First-principles data

crystal, space group, measured, theory, remark, result
Li3LuBr6, C2/c, -, r2SCAN+rVV10, -, energy above hull 3 meV/atom; cohesive energy 3.70 eV/atom; density 4.49 g/cm³
trigonal Rb3SrCa2Cl9, No. 164, -, r2SCAN+rVV10, -, energy above hull 48 meV/atom; cohesive energy 3.99 eV/atom; density 2.58 g/cm³
Cd5PoS4, I-4m2, -, r2SCAN+rVV10, -, energy above hull 35 meV/atom; cohesive energy 2.79 eV/atom; density 5.48 g/cm³; formation energy with spin-orbit coupling -0.637 eV/atom
Ba3Sr2Ca8, C2/m, -, r²SCAN, -, energy above hull 92 meV/atom; cohesive energy 1.94 eV/atom; density 2.26 g/cm³
C22H36F8I2N2O2, P-1, -, r2SCAN+rVV10, -, energy above hull 262 meV/atom; cohesive energy 4.24 eV/atom; density 1.86 g/cm³; formation energy with spin-orbit coupling -0.368 eV/atom
natisite-type Li2VSiO5, -, -, r2SCAN+U, -, energy above hull 0.0 meV/atom; density 3.21 g/cm³
monoclinic AgIn5Te8, No. 5, "AgIn5Te8 (P-42m): formation enthalpy -507.1 kJ/mol (powder, 298 K, solid-state EMF at 420-489 K)", r2SCAN+rVV10, -, energy above hull 0.0 meV/atom; cohesive energy 3.00 eV/atom; density 5.78 g/cm³; formation energy with spin-orbit coupling -0.397 eV/atom
tetragonal Ag2MgSiTe4, No. 121, -, r2SCAN+rVV10, -, energy above hull 30 meV/atom; cohesive energy 3.17 eV/atom; density 5.25 g/cm³; formation energy with spin-orbit coupling -0.286 eV/atom
monoclinic GdPtF7, No. 14, -, r²SCAN, -, energy above hull 0.0 meV/atom; cohesive energy 4.58 eV/atom; density 6.21 g/cm³; formation energy with spin-orbit coupling -2.834 eV/atom
hexagonal Rb6CrP4, No. 186, -, r2SCAN+rVV10, -, energy above hull 34 meV/atom; cohesive energy 2.49 eV/atom; density 3.10 g/cm³
monoclinic NiAl2O4, No. 8, "NiAl2O4 (spinel, Fd-3m): density 4.45 g/cm³", r2SCAN+U, -, energy above hull 26 meV/atom; density 4.49 g/cm³
TlErTe2, R-3m, "density 7.58 g/cm³ (α-NaFeO2 type, X-ray density)", r2SCAN+rVV10, 4f levels left out, energy above hull 0.0 meV/atom; density 7.78 g/cm³; formation energy with spin-orbit coupling -1.179 eV/atom
monazite-type SrCrO4, -, density 3.9 g/cm³, r²SCAN, -, energy above hull 0.0 meV/atom; cohesive energy 5.33 eV/atom; density 3.94 g/cm³
monoclinic SrB2S4, No. 14, -, r²SCAN, -, energy above hull 0.0 meV/atom; cohesive energy 4.81 eV/atom; density 2.97 g/cm³
tetragonal Gd2Zr2O5Se2, No. 139, -, r²SCAN, -, energy above hull 25 meV/atom; cohesive energy 6.78 eV/atom; density 6.27 g/cm³
monoclinic Cs2HfMo3O12, No. 15, -, r²SCAN, -, energy above hull 0.0 meV/atom; cohesive energy 5.75 eV/atom; density 4.34 g/cm³; formation energy with spin-orbit coupling -2.491 eV/atom